Simulation summary

CuVGe₂ (P4/nmm) was studied in DFT-r2SCAN, where its minimum Cu–Ge interatomic distance equals 2.45 angstrom, its d_NN(Ge–Ge) equals 2.54 angstrom and its minimum V–Ge interatomic distance equals 2.63 angstrom.
Within DFT-r2SCAN, AlCd₂AgS₄ (I4̄) is found to have a G of 19 GPa and a modulus of elasticity of 52 GPa.
orthorhombic Rb₂P₃(011) on top of trigonal SrMg₂As₂(101̄1) was studied in r2SCAN+rVV10 with HSE06 band edges, where its valence band offset E_v(Rb₂P₃) − E_v(SrMg₂As₂) equals 0.38 eV and its conduction band offset E_c(Rb₂P₃) − E_c(SrMg₂As₂) equals -0.12 eV.
LaGaOS2 (Pca21) was studied in DFT-HSE06, where its calculated minimum vertical gap between the valence and conduction bands equals 3.57 eV and its calculated electronic band gap E_g with SOC included equals 3.53 eV. In experiments on LaGaOS2 (Pbcm), the band gap is 3.0 eV (diffuse reflectance).
Within DFT-HSE06, calcium in an interstitial position (Caᵢ) in melt-quenched amorphous Al₄₀O₆₀ (at.%) (remark: this method missed its lab check; a learned potential made the glass; only 2 of 6 sites gave a value) is found to have a trap level σ over sites (vertical transition +1 → +2, energies from E_v) of 0.53 eV and a trap level σ over sites (vertical transition 0 → +1, energies from E_v) of 0.08 eV.
Within r2SCAN+rVV10, melt-quenched amorphous Ge₂₀Sb₅Te₂₇S₄₈ (remark: a learned potential made the glass) is found to have a mass density of 3.83 g/cm³.
CaTlCsBrI₃ (Imm2) was studied in HSE06+BSE, where its binding energy of the first direct exciton equals 0.831 eV, its energy of the first bright exciton equals 3.409 eV and its refractive index at 589 nm including excitonic effects equals 2.216.
Within DFT-r2SCAN, HgCaLi₂Cl₆ (R3) is found to have a m_e* (DOS) of 0.94 m_0, an effective conduction band density of states (300 K) of 2.3e+19 cm^-3, an energy separation between the two lowest conduction bands of 3.36 eV, an effective mass of holes of 4.7 m_0, a density-of-states mass m_d* for holes of 7.6 m_0 and a valence band effective density of states N_v at 300 K of 5.3e+20 cm^-3.
Within DFT-r2SCAN, PtCoW (Imm2) is found to have an ω_p of 3.61 eV, a Fermi velocity v_F (rms) of 3.61 ×10⁵ m/s, a ρ·λ of 15.5 ×10⁻¹⁶ Ω m², a smallest principal plasma frequency of 3.03 eV, a maximum plasma frequency of 4.28 eV and a ρ × λ (best axis) of 10.9 ×10⁻¹⁶ Ω m².
Within r2SCAN+rVV10, MgHgTe2 (P3m1) is found to have a bulk elastic modulus of 40 GPa.
Within mBJ, Al₄NP₂As (R3m) (at the lattice parameters of Ga₄NP₂As) is found to have a calculated minimum direct band gap of 0.537 eV.
Within r2SCAN with HSE06 band edges, nitrogen replacing oxygen (N_O) in Pr₄Na₅Si₄O₁₆F (I4̄) (Wyckoff position 8g (0.05, 0.18, 0.22), chemical potential limit giving the lowest defect formation energy) is found to have a midgap formation energy of 1.68 eV.
Ba₃SeO₆ (R3̄) was studied in DFT-r2SCAN, where its stiffness coefficient c15 equals 5.9 GPa.
Within r2SCAN+rVV10, hexagonal Zr₅Al₃C(101̄1) on hexagonal YB₂(101̄1), lattice match 4 is found to have a work of separation (WoS) of 2.83 J m⁻², a smallest cross-interface atomic separation of 2.20 angstrom and a work function of Zr₅Al₃C minus that of YB₂ of 0.557 eV.
Within derived from AMSET without the carriers' screening of phonons (r2SCAN's bands fitted to HSE06's, with spin-orbit coupling), and from the phonons' Boltzmann equation (r2SCAN), Na₂GeSe₃ (P2₁/c) is found to have a peak p-type ZT at 600 K with the lattice thermal conductivity scaled from 300 K of 0.193.
Within DFT-r2SCAN, Al4SiC4 (Pnma) is found to have a net spin moment of 0.00 Bohr magnetons per atom.
Within DFT-r2SCAN, a random alloy of CuGa0.625B0.375Se2 (I-42d) is found to have an average Ga–Se nearest-neighbor distance of 2.42 angstrom and an average B–Se nearest-neighbor distance of 2.12 angstrom.
Within r2SCAN+rVV10, Sr3AsP (P21/c) (at 300 K) is found to have a cutoff frequency for 50% of the phonon heat transport of 33 cm^-1 and a cutoff frequency for 90% of the phonon heat transport of 120 cm^-1.
Within DFT-r2SCAN, Y3AgAu (Cmcm) is found to have a N(E_F) with SOC of 0.56 per eV per atom.
Within r2SCAN+rVV10, C₂₆H₂₈CoN₂O₁₀ (P1̄) is found to have a m_e* (DOS) of 13 m_0, an effective conduction band density of states (300 K) of 1.1e+21 cm^-3, a ΔE to next CB (same spin) of 0.46 eV, an E_CBM(opposite spin) − E_CBM of 0.47 eV, a density-of-states mass m_d* for holes of 12 m_0 and a valence band effective density of states N_v at 300 K of 1.1e+21 cm^-3.
The (202̄1) surface of 4H-SiC (P6₃mc) was studied in DFT-r2SCAN (remark: may be polar), where its surface energy per unit area equals 3.45 J m⁻². As measured, SiC (hexagonal, P63mc) has a mean surface energy of 3 J/m².
YSbTe (P4/nmm) was studied in DFT-HSE06, where its calculated band gap equals 0.00 eV.
Within DFT-r2SCAN, Au₄Mg₃ (I4/mmm) is found to have an Au 5d electron count per atom (filled states) of 9.8 and a mean energy of the filled gold 5d states measured from the Fermi level of -4.87 eV.
Within DFT-HSE06, CrBaKS₄ (P2₁/m) is found to have a calculated minimum vertical gap between the valence and conduction bands of 0.92 eV.
DyH₂ (Fm3̄m) was studied in DFT-r2SCAN, where its ratio of absorption cross-section to particle volume for a small sphere suspended in water at wavelengths of 400 to 700 nm equals 8.6 μm²/μm³ and its ratio of absorption cross-section to particle volume for a small sphere suspended in water at wavelengths of 700 to 1350 nm equals 32 μm²/μm³.
Ti₅Si₃O (P6₃/mcm) was studied in DFT-r2SCAN, where its ω_p equals 2.63 eV, its Fermi velocity v_F (rms) equals 2.65 ×10⁵ m/s, its ρ·λ equals 21.5 ×10⁻¹⁶ Ω m², its smallest principal plasma frequency equals 2.16 eV, its maximum plasma frequency equals 3.36 eV and its ρ × λ (best axis) equals 13.0 ×10⁻¹⁶ Ω m².
Within DFT-r2SCAN, Ga₃Na₄Si₃O₁₂Cl sodalite (for T = 600 K) is found to have a third-order force as a percentage of the second-order force for classical thermal displacements of 22, a Γ_4ph as a percentage of Γ_total for heat-carrying phonons of 22 and a coherence contribution to lattice thermal conductivity in percent of 26.
Within r2SCAN+rVV10, a sheet of Fe2Ga2S5 (P63/mmc) (1 layer) (remark: not the ground state) is found to have a calculated band gap of 0.00 eV.
Within DFT-r2SCAN, Bi₆TiO₁₆P₂ (C2) is found to have a bulk/shear modulus ratio of 1.57, a compressional wave velocity of 3.79 km s⁻¹, a transverse acoustic velocity of 2.22 km s⁻¹, a mean acoustic wave velocity of 2.46 km s⁻¹, a Debye temperature (Θ_D) of 305 K and a κ_ph,min of 0.80 W/m-K.
Cr₂Ca₃O₇ (I4/mmm) was studied in r2SCAN+U, where its pressure derivative of the band gap equals -4.6 meV/GPa, its calculated band gap volume deformation potential equals 0.78 eV, its calculated slope of the minimum direct gap vs. ln(V/V_0) equals 0.89 eV, its volume scaling exponent of the magnetic moment equals 0.61 and its bulk modulus of elasticity equals 167 GPa.
Within r2SCAN+rVV10, K2Cu3Se2Br (R-3m) is found to have a heat of formation of -0.83 eV per atom.
Within r2SCAN+rVV10 and HSE06, C₁₂H₁₆CoN₂O₈ (Imm2) is found to have an ion-clamped dielectric constant of 2.73, an index of refraction of 1.65, a birefringence of 0.171 and an optical polarizability of 29.5 Å³ per formula unit.